When α-PbO2-type SiO2 is calculated with r2SCAN meta-GGA, the volumetric mass density is 4.346 g/cm^3, the average distance from each atom to its closest neighbor is 1.763 Å, the unit-cell parameter a is 4.072 Å, the b-axis length is 5.030 Å, the lattice constant c is 4.483 Å and the average bond length from Si to its 6 closest atoms is 1.782 Å. As measured, it has a density of 4.3 g/cm³ (seifertite) and a = 4.099, b = 5.018, c = 4.547 Å (powder, on the paper's own axes). We ran r2SCAN meta-GGA on a-Co0.42Fe0.42Ta0.16 (remark: a learned potential made the glass) and found that its gravimetric density is 10.30 g/cm^3, its average CN is 12.7, its average bond length is 2.616 Å and its energy of formation ΔEf is 0.0610 eV/atom.